[mBJ] monoclinic YLuTi2O7 [C2]: computed band-gap energy = 4.56 eV
[GW (G₀W₀@r2SCAN)] triclinic Hf3ZrO8 [P-1]: computed band-gap energy = 5.98 eV
[r²SCAN] trigonal RbAgPbF6 [P312]: computed band-gap energy = 1.58 eV
[DFT-LDA] cubic Au [Im-3m]: computed band-gap energy = 0.00 eV [experiment: Au (Fm-3m): band gap 0 eV (a metal, no gap)]